Simulation summary

Task: estimate the r2SCAN meta-GGA result for the (11-22) surface of CoTe in P63/mmc.
Answer: work function 4.69 eV

Q: What does r2SCAN meta-GGA give for a (10-11) slab of Rh9Y4Ge5 in R-3m, No. 166 (outermost layer a half layer of Rh, subsurface Y, Rh and Y)?
A: The work function is 3.56 eV.

Task: estimate the r²SCAN+rVV10 result for Ag3SbBr8 in R-3m, No. 166.
Answer: volume 28.0 Å^3/atom

As measured, CdSe0.6Te0.4 (hexagonal, P63mc) has a band gap of 1.55 eV (film, optical absorption).
Q: What does r2SCAN meta-GGA give for Cd5Se3Te2 in R3m, No. 160 (+1.5% uniaxial strain along [0001])?
A: The computed minimum direct band gap is 0.527 eV.

Q: What does PET-OMat-S (machine-learned potential) give for MgHgZnS3 in Pmm2?
A: The volume is 23.3 Å^3/atom.

Q: What does r²SCAN+rVV10 give for C11H14N2OS in P-1, No. 2?
A: The electron occupation of the 2p subshell per nitrogen atom is 3.6, the mean energy of the filled nitrogen 2p states measured from the valence band edge is -6.10 eV, the electron occupation of the 3p subshell per sulfur atom is 4.4 and the mean energy of the filled sulfur 3p states measured from the valence band edge is -1.19 eV.

Task: estimate the r²SCAN+rVV10 result for TlIn5Se7 in P21/m.
Answer: bulk modulus 42 GPa

Q: What does r²SCAN with HSE06 band edges give for the point defect Cr_Cu in CdCuAgSiSe4 in I-4, No. 82 (in the growth that favours it most) (remark: further charges may be stable)?
A: The E_form at the VBM (q = +1) is 0.66 eV and the E_form at the VBM (q = 0) is 1.61 eV.

Q: What does HSE06 hybrid DFT give for Ga3AlP2Sb2 in C2, No. 5?
A: The mass per unit volume is 4.624 g/cm³, the mean nearest-neighbour (NN) spacing is 2.450 Å, the lattice parameter a is 12.90 Å, the b-axis lattice constant is 5.810 Å, the lattice constant c is 5.809 Å and the lattice angle β of the conventional cell is 116.7 °.

Task: estimate the r²SCAN+rVV10 result for P63/mmc Tl(10-10) on I41/amd HfSiO4(100).
Answer: closest atomic contact across the interface 2.73 Å and interface dipole -0.522 eV

Task: estimate the r²SCAN+rVV10 result for Bi2InNaRb2 in Ibam, No. 72.
Answer: E_hull 0.0 meV per atom, cohesive energy per atom 2.28 eV/atom, mass per unit volume 5.31 g/cm³ and ΔE_f with SOC -0.523 eV/atom

Task: estimate the r²SCAN+rVV10 result for La2CoC in Immm.
Answer: energy barrier for interlayer sliding 6.73 meV/Å² and interlayer sliding barrier (at the harder gap if there are two) 6.73 meV/Å²

Q: What does r2SCAN meta-GGA give for a (110) slab of AgNaC2 in P4/mmm, No. 123 (15.8 Å film)?
A: The γ_surf is 0.22 J/m2.

Task: estimate the r2SCAN meta-GGA result for SnMoNb2 in P42/mmc, No. 131.
Answer: electron-phonon interaction constant λ_el-ph 0.61, share of the total EPC constant due to the three lowest-frequency phonon branches 14 %, SC transition temperature (Tc) 3.4 K, superconducting critical temperature T_c (anisotropic calculation) 4.1 K, McMillan T_c 3.8 K and Allen–Dynes T_c 3.9 K

Task: estimate the r2SCAN meta-GGA result for Al2MgGeN4 in I-42m, No. 121 (+3% biaxial strain in the (100) plane, other dimensions held).
Answer: strain energy E_s 24.14 meV per atom and mean in-plane stress σ_∥ (positive = tensile) 11.27 GPa

Task: estimate the r2SCAN meta-GGA result for Ag2YF5 in Pnma, No. 62.
Answer: average on-site harmonic force constant for silver 53 N/m, average on-site harmonic force constant for yttrium 270 N/m and average on-site harmonic force constant for fluorine 81 N/m